Simulation summary

[DFT (r2SCAN)] tetragonal TaV2Ga2 (space group No. 127): imaginary part of the dielectric constant due to interband transitions at 0.5 eV = 45, imaginary part of the dielectric constant due to interband transitions at 0.75 eV = 40, imaginary part of the dielectric constant due to interband transitions at 1 eV = 34, imaginary part of the dielectric constant due to interband transitions at 1.25 eV = 28, imaginary part of the dielectric constant due to interband transitions at 1.5 eV = 26, imaginary part of the dielectric constant due to interband transitions at 2 eV = 22
[r²SCAN+rVV10] tetragonal AcSbOS2 (space group No. 129): calculated minimum direct band gap = 0.43 eV, calculated electronic band gap E_g with SOC included = 0.34 eV
[r²SCAN with HSE06 band edges] monoclinic La2Ti2O7 (space group No. 4), titanium interstitial, in the growth that favours it most (remark: further charges may be stable): formation energy for E_F in the middle of the band gap = -4.77 eV
[r²SCAN+rVV10] a-Zr0.58Al0.37Ti0.05Ox (remark: a learned potential made the glass): harmonic specific heat at 100 K = 0.187 kJ/(kg K), harmonic specific heat at 150 K = 0.306 kJ/(kg K), harmonic specific heat at 200 K = 0.404 kJ/(kg K), harmonic specific heat at 250 K = 0.479 kJ/(kg K), harmonic specific heat at 300 K = 0.534 kJ/(kg K), harmonic specific heat at 400 K = 0.607 kJ/(kg K)
[r²SCAN+SOC] thortveitite-type In2Ge2O7 (space group No. 12), hole carriers: thermopower at 300 K for a doping level of 1e+18 cm⁻³ = 699 μV K⁻¹, thermopower at 300 K for a doping level of 1e+19 cm⁻³ = 502 μV K⁻¹, thermopower at 300 K for a doping level of 1e+20 cm⁻³ = 309 μV K⁻¹, thermopower at 300 K for a doping level of 1e+21 cm⁻³ = 148 μV K⁻¹
[r²SCAN+rVV10 with HSE06 band edges] Pm-3m RuAl(111) on Pmn21 Cu2HgSiS4(010) (remark: this method failed a lab check: a barrier's change between two metals on one substrate): φ_Bn = 0.471 eV, φ_Bp = 1.17 eV
[DFT (r2SCAN)] orthorhombic MgAu14Sn (space group No. 38): N(E_F) with SOC = 0.32 per eV per atom
[DFT (r2SCAN)] monoclinic MgIn4 (space group No. 5): mean Mg Bader volume = 8.1 Å³, mean In Bader volume = 30.4 Å³
[DFT (PBEsol)] CdZnSi2SbP3 (space group P1), at 8 GPa: lowest Γ-point phonon frequency excluding acoustic modes (imaginary reported as negative) = 46.34 cm^-1
[DFT (r2SCAN)] triclinic HfZr6Zn2 (space group No. 2): elastic constant C44 = 39.2 GPa, elastic constant C55 = 21.7 GPa, elastic constant C66 = 40.7 GPa, elastic constant C14 = 6.1 GPa, elastic constant C15 = 10.7 GPa, elastic constant C16 = -8.8 GPa
[DFT (r2SCAN)] tetragonal Y3RhPd2 (space group No. 123): elastic shear modulus = 31.2 GPa, tensile modulus = 85.0 GPa, Poisson's ratio (μ) = 0.36, D_calc = 7.71 g cm⁻³, bulk modulus (K) = 102 GPa, universal anisotropy index (5G_V/G_R + K_V/K_R − 6) = 0.18
[hybrid DFT (HSE06)] Ni3V2O8 (space group Cmce): calculated minimum direct band gap = 4.01 eV; vs measured: band gap = 2.35 eV (Kagome staircase, commensurate antiferromagnetic state, single crystal, 1.6 K, optical absorption)
[hybrid DFT (HSE06)] Cu2HgGeSe2S2 (space group C2), Li on Hg's site: (0/−1) defect level above the top of the valence band = 0.02 eV, (0/−1) defect level below the bottom of the conduction band = 0.74 eV
[DFT (PBEsol)] AgAsS (space group Pnma) (remark: without LO-TO splitting): highest optical phonon frequency at Γ = 380 cm^-1
[r²SCAN+rVV10] CrTeS4 (space group P2/m): bulk modulus = 39 GPa
[r²SCAN+rVV10] monoclinic Rb2PrSbSe4(101) (space group No. 11): surface formation energy = 0.3 J/m2
[r²SCAN+rVV10] triclinic Re4O9Cl8 (space group No. 2): minimum Re–O interatomic distance = 1.65 Å, minimum Re–Cl interatomic distance = 2.20 Å
[SCAN+rVV10] ZrRhSb (space group F-43m), +1.5% biaxial strain in the (110) plane: strain energy = 7.689 meV atom⁻¹, mean in-plane stress σ_∥ (positive = tensile) = 4.046 GPa
[hybrid DFT (HSE06)] CuHgSi3P5 (space group C2): calculated band gap = 1.2 eV
[DFT (r2SCAN)] orthorhombic Na2AuAs (space group No. 63): energy above the ground-state hull = 0.0 meV atom⁻¹, atomisation energy per atom = 2.70 eV per atom, D_calc = 5.88 g cm⁻³, formation energy with SOC = -0.589 eV per atom
[r²SCAN+rVV10 with HSE06 band edges] Pm-3m NiAl(110) on P-3m1 CaI2(0001) (remark: this method failed a lab check: a barrier's change between two metals on one substrate): φ_Bn = 2.02 eV, φ_Bp = 2.26 eV
[r²SCAN+U] tetragonal Rb2KV2F7 (space group No. 139): mean atomic volume = 16 Å³/atom
[DFT (r2SCAN)] Sr2CuSbS5 (space group Cmc21): energy above the ground-state hull = 88 meV atom⁻¹, atomisation energy per atom = 3.94 eV per atom, D_calc = 4.16 g cm⁻³, formation energy with SOC = -1.181 eV per atom
[DFT (r2SCAN)] pekovite (SrSi2B2O8): elastic shear modulus = 62.6 GPa, tensile modulus = 155 GPa, Poisson's ratio (μ) = 0.24, D_calc = 3.37 g cm⁻³, bulk modulus (K) = 90.5 GPa, universal anisotropy index (5G_V/G_R + K_V/K_R − 6) = 0.72